Calculated properties

ScCrO2F2 in I41md
functional: DFT-HSE06
theoretical direct band gap: 4.13 eV

CaLu2HfO6 in P21
functional: DFT-HSE06
theoretical band gap: 6.6 eV

Ba10Tb6O15I8 in Pmmm
functional: DFT-HSE06
remark: 4f levels left out
theoretical direct band gap: 4.10 eV

CuAl3 in C2/m, (010) surface, 5.6 Å film
functional: DFT-r2SCAN
near-Fermi-level density of states (DOS, window half-width ≈ 0.2 eV): 0.376 states/eV per atom

OsO2 in P42/mnm, +3% biaxial strain in the (001) plane, other dimensions held
functional: DFT-r2SCAN
remark: without LO-TO splitting
highest optical phonon frequency at Γ: 629 cm⁻¹
expt.: unstrained OsO2 (P42/mnm): highest zone-centre phonon 725 cm⁻¹ (single crystal, 295 K, Raman)

CaHf2Pd2 in I4/mmm
functional: DFT-r2SCAN
V/N: 20 Å³/atom

wurtzite GaN in P63mc, -0.75% biaxial strain in the (0001) plane
functional: DFT-PBEsol
V/N: 11 Å³/atom
expt.: unstrained GaN (P63mc): volume 11.52 Å³/atom (diffraction)

NaSbO3 in R-3c, compare: structure
functional: RPBE
RPBE equilibrium volume: 12.32 Å³/atom
energy of formation E_f at the RPBE level: -1.328 eV/atom
expt.: NaSbO3 (R-3): volume 12.92 Å³/atom (diffraction)

Th3Bi2Te in P4/mmm
functional: r²SCAN+rVV10
largest atomic magnetic moment: 0.38 μB
magnetic polarization J: 0.04 T
absolute spin polarisation at the Fermi level: 16 %
lowest energy among non-FM spin configurations, referenced to FM: 37 meV per magnetic atom

WSiC2 in P3m1
functional: PET-OMAD-S (machine-learned potential)
Voigt–Reuss–Hill shear modulus: 71.03 GPa
E_VRH: 192.9 GPa
C11: 339.5 GPa
C12: 143.6 GPa
C13: 161.2 GPa
C33: 448.1 GPa

HfIr3 in Pm-3m, +2.4% biaxial strain in the (001) plane
functional: DFT-r2SCAN
in-plane ρ0 × λ (⊥ c): 8.863 10⁻¹⁶ Ω m²
product of resistivity and electron mean free path along the c direction: 7.599 10⁻¹⁶ Ω m²
E_strain: 23.69 meV per atom
mean in-plane normal stress in the tension-positive convention: 9.948 GPa

HfZrSiN3 in I4mm
functional: DFT-PBE
near-Fermi-level density of states (DOS, window half-width ≈ 0.2 eV): 0.132 states/eV per atom

ZnB2P2S in Cc
functional: r²SCANh
V/N: 14 Å³/atom

Co3S4 in Fd-3m
functional: DFT-PBE
mass density: 5.05 g/cm³
energy relative to competing phases: -10 meV per atom
cohesive energy: 4.35 eV/atom
DOS(EF): 0.79 per eV per atom
expt.: density 4.85 g/cm³ (linnaeite, calculated from X-ray cell)

Gd2Co6Ni9Rh2 in R-3m
functional: DFT-PBE
magnetic moment: 0.0 μB/atom

Rb2Hg3Sn2F12 in C2/m
functional: an independent-particle absorption spectrum (r²SCAN+rVV10, shifted to HSE06's gap)
birefringence at 589 nm: 0.557
real refractive index (589 nm): 1.90
theoretical absorption onset relative to the band gap: 0.14 eV

LiMgFeH7 in Pmn21, compare: mixture
functional: LDA against the same mixture
energy above the competing phase assemblage in the local-density approximation: -38 meV per atom

B1 PbTe, under biaxial strain of +2.25% in the (001) plane
functional: DFT-PBE
E_strain: 10.92 meV per atom
mean in-plane normal stress in the tension-positive convention: 2.135 GPa

CsCl-type LiHg in Pm-3m
functional: anisotropic Eliashberg theory in PBEsol
anisotropic Eliashberg Tc: 0.9 K

EuMg2Sb2 in P-3m1
functional: r²SCAN+rVV10
shear modulus: 30.8 GPa
elastic modulus (E): 75 GPa

AgAl3 in P4/mmm
functional: DFT (LDA)
V/N: 16 Å³/atom

jacobsite (MnFe2O4)
functional: r²SCAN+U
largest atomic magnetic moment: 3.99 μB
magnetic polarization J: 0.75 T
lowest energy among non-FM spin configurations, referenced to FM: -170 meV per magnetic atom
expt.: ordered moment 4.6 μB (spinel, powder, for Mn, 4.2 K, mean over tetrahedral A site, about 81% Mn, rest Fe, neutron diffraction), saturation magnetisation 0.52 T (spinel)

PdPt in P63/mmc
functional: DFT-r2SCAN
V/N: 15 Å³/atom

Cs4CdAsP(11-20) surface in R3m, slab thickness = 15.5 Å
functional: HSE06@PBE
E_vac − E_VBM: 2.7 eV